| Formula | Symmetry | Case | Method | Remark | Result | observed |
|---|---|---|---|---|---|---|
| Ti0.28W0.28Co0.27N0.17 glass | - | - | r²SCAN | a learned potential made the glass | harmonic heat capacity (500 K) 0.284 J/(g K); harmonic heat capacity (600 K) 0.289 J/(g K) | - |
| Co6OF11 | Cm | - | r2SCAN+U shifted to the HSE06 gap | - | refractive index at 589 nm (along b) 1.59; refractive index at 589 nm (at 47° from a) 1.66; refractive index at 589 nm (at 27° from c) 1.95 | - |
| titanium(IV) oxide-B | - | uniaxial strain ε = -0.5% along [010] | GGA-PBEsol | without LO-TO splitting | highest zone-center phonon 837 cm⁻¹ | TiO2 (C2/m): highest zone-centre phonon = 857 cm⁻¹ (nanostructure, Raman spectroscopy) |
| α-trimagnesium diantimonide | - | absolute temperature 300 K | r2SCAN+rVV10 | - | frequency below which heat is carried (50%) 50 cm-1; frequency below which heat is carried (90%) 114 cm-1 | - |
| β-dimagnesium diphosphate | - | self-trapped hole polaron | r²SCAN | - | trapping energy 0.99 eV; level above valence band 2.55 eV; distortion energy 1.56 eV | - |
| Ba2(C3O3N3)(OCN) | P-1 | at 300 K | r²SCAN | - | cubic forces at classical thermal displacements percent of harmonic 13 | - |
| platinum telluride Pt3Te2 | No. 155 | - | r²SCAN | - | elastic constant (C11) 179 GPa; elastic constant (C12) 106 GPa; elastic constant (C13) 77.2 GPa; elastic constant (C33) 183 GPa; elastic constant (C44) 31.5 GPa; elastic constant (C14) 0.9 GPa | - |
| intermetallic MnCu7 | No. 225 | manganese 2p core state, reference: ferromagnetic MnP, in space group 62 | r²SCAN | - | binding energy from the Fermi level 638.83 eV; binding energy shift 0.13 eV; initial state part of the shift -0.28 eV; screening part of the shift 0.41 eV | - |
| CrRhPd6 | P4/mmm | -1% biaxial strain in the (110) plane | GGA-PBEsol | doubtful | density of states within about 0.4 eV of the Fermi level 1.450 states/eV per atom; largest spin moment on one atom 2.753 μB; energy relative to the unstrained cell 1.976 meV/atom; mean in-plane stress, positive in tension -2.239 GPa | - |
| Cs8Hf2Zr2Ti11GeO35Te | P1 | neutral Ti vacancy, Ti-rich | r²SCAN | - | formation energy 6.51 eV | - |
| niobium vanadium oxide NbVO5 | No. 129 | at 9 GPa | HSE | - | theoretical smallest direct gap 3.185 eV | - |
| niobium nickel arsenide NbNi9As2 | No. 123 | - | r²SCAN | - | formation energy -0.16 eV per atom | - |
| Na4P2Se6 | No. 64 | - | r2SCAN+rVV10 shifted to the HSE06 gap | - | refractive index at long wavelengths 2.28; electronic permittivity 5.19; refractive index at 589 nm 2.43; birefringence at long wavelengths 0.139; birefringence at 589 nm 0.167; Abbe number 11 | - |
| NiNb2Se4S2 | No. 12 | - | r2SCAN+rVV10 | - | layer thickness between outermost nuclei 3.78 Å; layer spacing in the crystal 6.20 Å; shortest contact between layers 3.49 Å | - |
| intermetallic Fe2Co2Al | No. 166 | - | r²SCAN | - | permittivity at 633 nm (ε1) -2.6; permittivity at 633 nm (ε2) 20 | - |
| Na2Pt(OH)6 (disodium hexahydroxoplatinate) | No. 147 | - | r2SCAN+rVV10 | - | rms displacement at 298 K (Na, c) 0.129 Å; rms displacement at 298 K (Na, perpendicular to c) 0.106 Å; rms displacement at 298 K (Pt, c) 0.086 Å; rms displacement at 298 K (Pt, perpendicular to c) 0.083 Å; rms displacement at 298 K (O, c) 0.106 Å; rms displacement at 298 K (O, perpendicular to c) 0.107 Å | - |